First-principles data

crystal & symmetry & case & functional & remark & result & lab value \\
\hline
I4/mcm TiSb2(101) on F-43m BP(110) & - & - & r2SCAN+rVV10 & this method failed a lab check: work of separation & work per unit area to separate the interface into two free surfaces 2.06 J m-2 & - \\
tetragonal NaSr$_{14}$B$_{5}$N$_{15}$ & P4/m & - & r²SCAN & - & mass density 4.13 g/cm3; decomposition energy ΔE$_{d}$ (compound minus competing phases) 44 meV atom⁻¹; energy of cohesion 4.73 eV atom⁻¹; density of states at the Fermi level 0.10 per eV per atom & - \\
hexagonal Sc$_{3}$ZnAl$_{3}$Ge$_{2}$(11-20) & P-62m & 2 Al termination above ZnGe$_{2}$ & r²SCAN & - & work function 4.23 eV & - \\
monoclinic C$_{7}$H$_{13}$N$_{3}$O$_{3}$ & P2$_{1}$ & - & r2SCAN+rVV10 & - & atomic volume 8.4 Å^3/atom & - \\
monoclinic Mn$_{4}$OF$_{8}$ & Cc & - & HSE06 & - & theoretical smallest direct gap 2.83 eV & - \\
orthorhombic Sn$_{2}$GeTe$_{3}$ & Pnma & - & strained cells' levels (r2SCAN, without spin-orbit coupling) & - & electron deformation potential 3.6 eV & - \\
trigonal Er$_{2}$O$_{2}$(CN$_{2}$) & P-3m1 & - & r²SCAN & - & atomic volume 13.4 Å^3/atom & - \\
cubic Mg$_{6}$GeO$_{8}$ & Fm-3m & oxygen interstitial, growth conditions most conducive to defect formation & r2SCAN with HSE06 band edges & - & E$_{f}$(q = +1, E$_{F}$ = E$_{VBM}$) 2.13 eV; E$_{f}$(q = 0, E$_{F}$ = E$_{VBM}$) 3.66 eV; E$_{f}$(q = -1, E$_{F}$ = E$_{VBM}$) 8.17 eV; E$_{f}$(q = -2, E$_{F}$ = E$_{VBM}$) 13.68 eV & - \\
D03 Fe$_{3}$Ge & - & ferromagnetic & r²SCAN & - & magnetic moment per atom 1.78 μ_B/atom & Fe3Ge (Fm-3m): saturation moment per atom = 1.323 μB (saturation magnetisation) \\
RaGaAtO6 & P312 & - & r²SCAN & - & principal EFG component V$_{zz}$ at the Ra site -29.6 ×10²¹ V/m²; Ra-site field-gradient asymmetry parameter 0.00; principal EFG component V$_{zz}$ at the Ga site 0.79 ×10²¹ V/m²; Ga-site field-gradient asymmetry parameter 0.00; magnitude of the Ga quadrupole coupling constant 3.25 MHz; position of the highest-frequency peak in the gallium NQR spectrum 1.63 MHz & - \\
Cs4LaAc3S8 & R-3m & - & r2SCAN+rVV10 & - & atomic volume 34.0 Å^3/atom & - \\
Ti4TaC5 & I4/mmm & face: (1 1 0), rich: C & r²SCAN & - & surface formation energy of the most stable termination of the (110) facet at the upper limit of the carbon chemical potential 1.71 J m-2; Φ of the (110) surface (lowest-energy termination, C-rich limit) 4.09 eV & - \\
triclinic MgFe$_{4}$(PO$_{4}$)$_{4}$ & P1 & - & r2SCAN+U & - & energy above the hull (EAH) 75 meV atom⁻¹; mass density 3.08 g/cm3 & - \\
tetragonal SrCa$_{2}$InO & P4/mmm & - & r2SCAN+rVV10 & - & resistivity–mean free path product along the worst axis 98.9 ×10⁻¹⁶ Ω m² & - \\
orthorhombic Cu$_{2}$InAlSe$_{4}$ & Aem2 & - & r²SCAN & - & mass density 5.246 g/cm3; mean distance to the closest neighbouring atom 2.422 Å; unit cell dimension a 8.073 Å; unit-cell parameter b 8.094 Å; c-axis length 11.33 Å & - \\
monoclinic InAlF$_{4}$ & C2/c & n-type conduction & HSE06 with spin–orbit coupling & - & thermoelectric power at 900 K and a carrier density of 1e+18 cm⁻³ -716 uV/K; thermoelectric power at 900 K and a carrier density of 1e+19 cm⁻³ -518 uV/K; thermoelectric power at 900 K and a carrier density of 1e+20 cm⁻³ -320 uV/K; thermoelectric power at 900 K and a carrier density of 1e+21 cm⁻³ -130 uV/K & - \\
orthorhombic MnFe$_{2}$Si$_{3}$ & Cmmm & - & PBEsol & without LO-TO splitting & maximum zone-center phonon frequency (no LO-TO splitting) 464 cm⁻¹ & - \\
CaPt2Ga & R-3m & - & r²SCAN & - & bandgap calculated with spin–orbit coupling (SOC) 0.00 eV & - \\
Pb5SnS5Se & P3m1 & +3.6% biaxial strain in the (0001) plane, other dimensions held & PBEsol & without LO-TO splitting & maximum zone-center phonon frequency (no LO-TO splitting) 212 cm⁻¹ & - \\
triclinic MnFe$_{4}$Ga & P-1 & - & PBEsol+DMFT at 600 K with a fixed double counting & - & magnetic-ion contribution to the states at the poorer edge of the DMFT gap (0 if there is no gap or a wide band sets it) 0.00 %; DMFT average long-lived local moment per Fe atom 1.80 Bohr magnetons & - \\
orthorhombic BiCuO$_{4}$ & Cmmm & +1% (001) biaxial strain & PBEsol & - & min. optical phonon freq. at Γ (imag. as negative) 117.2 cm⁻¹ & - \\
rhombohedral CsEu(SeO$_{4}$)$_{2}$ & R-3 & - & r²SCAN & - & hole eff. mass (ab plane) 12 m₀; hole effective mass along c 24 m₀ & - \\
TiNBr/WS$_{2}$ bilayer & - & - & r2SCAN+rVV10 & - & interfacial binding energy (E$_{b}$) 13.8 meV Å⁻²; interlayer separation 3.42 Å; interface dipole -0.0364 eV & - \\
triclinic C$_{30}$H$_{34}$O$_{2}$ & P-1 & - & r2SCAN with spin–orbit coupling & - & valence-band spin splitting Δ$_{v}$ 0.00 meV; k-linear spin-splitting coefficient of the valence band 0.00 eV Å; conduction-band spin splitting 0.00 meV; CB spin-splitting coefficient α 0.00 eV Å & - \\